At the PBEsol+DMFT level, the (001) surface of TaNbC2 [I41/amd] (6.7 Å film) shows a Sommerfeld coefficient of 3.436 mJ/(mol K²).

At the r2SCAN level, Cr₂MoSi₆ [C222] shows a S_vib at 50 K of 2.7 J/(mol K), a S_vib at 100 K of 23.4 J/(mol K), a S_vib at 200 K of 95.4 J/(mol K), a S_vib at 298 K of 162.9 J/(mol K), a S_vib at 600 K of 303.3 J/(mol K) and a S_vib at 1000 K of 414.9 J/(mol K).

According to r2SCAN, VAmS₃ [Pnma] has an energy above the convex hull of 26 meV/atom, an atomisation energy per atom of 4.77 eV atom⁻¹, a density of states at the Fermi energy of 0.79 per eV per atom, a bare Sommerfeld coefficient of 9.30 mJ/(mol K²), a ρ_calc of 6.83 g/cm^3 and a ΔH_f (incl. SOC) of -1.620 eV atom⁻¹.

At the r2SCAN level, Al₂Ta₂Ti₃ [R3̄m] shows an energy above the convex hull of 78 meV/atom, an atomisation energy per atom of 5.54 eV atom⁻¹, a density of states at the Fermi energy of 0.85 per eV per atom, a bare Sommerfeld coefficient of 14.07 mJ/(mol K²), a ρ_calc of 7.81 g/cm^3 and a ΔH_f (incl. SOC) of -0.233 eV atom⁻¹.

According to PBEsol+DMFT, Al₃CuRu₄ [P4/mmm] has a Sommerfeld coefficient of 24.256 mJ/(mol K²).

At the a learned potential, quasi-harmonic to first order, at constant pressure, without any electrons' part, on a structure that the potential relaxed and DFT didn't level, Cr₂V₃B₆ [Cmmm] shows a constant-pressure heat capacity at 300 K from a machine-learning potential of 179 J/(mol K).

Measurements on ScRuSi (Pnma) find a Sommerfeld coefficient of 12.09 mJ/(mol K²) (from 1.8 to 6 K, from the heat capacity, on a polycrystal). According to PBEsol+DMFT, ScRuSi [P-62m] has a Sommerfeld coefficient of 2.211 mJ/(mol K²).

At the r²SCAN+rVV10 level, InLa₄Cl₅ [C2/m] shows an energy above the convex hull of 102 meV/atom, an atomisation energy per atom of 4.59 eV atom⁻¹, a density of states at the Fermi energy of 0.10 per eV per atom, a bare Sommerfeld coefficient of 2.3 mJ/(mol K²) and a ρ_calc of 4.61 g/cm^3.

According to a learned potential, harmonic, on a structure that the potential relaxed and DFT didn't, Ce3SbAs2 [Immm] (element: Sb) has an upper-to-lower edge frequency ratio of the lowest phonon band gap (machine-learning potential, 1 if no gap) of 1, a MLIP zero-point energy E_ZPE of 23.0 meV/atom, a vibrational contribution to the entropy at T = 298 K (ML potential) of 237.6 J/(mol K), a MLIP-predicted mean antimony phonon frequency of 122 cm-1 and a 1D u_rms (Sb, 298 K, ML potential) of 0.0811 Å.

According to r2SCAN, Au₃Ba₄S [Pm] has an energy above the convex hull of 94 meV/atom, an atomisation energy per atom of 3.78 eV atom⁻¹, a density of states at the Fermi energy of 0.35 per eV per atom, a bare Sommerfeld coefficient of 6.56 mJ/(mol K²), a ρ_calc of 7.10 g/cm^3 and a ΔH_f (incl. SOC) of -1.097 eV atom⁻¹.

At the r2SCAN level, Al₃Tm₂Si₂ [C2/m] shows an energy above the convex hull of 0.0 meV/atom, a density of states at the Fermi energy of 0.26 per eV per atom, a bare Sommerfeld coefficient of 4.34 mJ/(mol K²) and a ρ_calc of 6.15 g/cm^3.

According to r2SCAN, Ti₃PdS₆ [R3̄] has an energy above the convex hull of 0.0 meV/atom, an atomisation energy per atom of 4.97 eV atom⁻¹, a density of states at the Fermi energy of 0.25 per eV per atom, a bare Sommerfeld coefficient of 5.8 mJ/(mol K²) and a ρ_calc of 4.06 g/cm^3.

At the r²SCAN+rVV10 level, AlSbO₃ [R3̄] shows a S_vib at 50 K of 6.0 J/(mol K), a S_vib at 100 K of 19.5 J/(mol K), a S_vib at 200 K of 51.5 J/(mol K), a S_vib at 298 K of 82.0 J/(mol K), a S_vib at 600 K of 153.5 J/(mol K) and a S_vib at 1000 K of 213.5 J/(mol K).

At the PBEsol+DMFT level, IrNiCu2 [P4mm] shows a Sommerfeld coefficient of 11.124 mJ/(mol K²).

According to r2SCAN, CuRh₂Y₅ [I4/mcm] has an energy above the convex hull of 46 meV/atom, an atomisation energy per atom of 4.94 eV atom⁻¹, a density of states at the Fermi energy of 0.64 per eV per atom, a bare Sommerfeld coefficient of 12.00 mJ/(mol K²) and a ρ_calc of 6.14 g/cm^3.

According to PBEsol+DMFT, Pd₂MgSrSi₂ [P3̄m1] has a Sommerfeld coefficient of 5.688 mJ/(mol K²).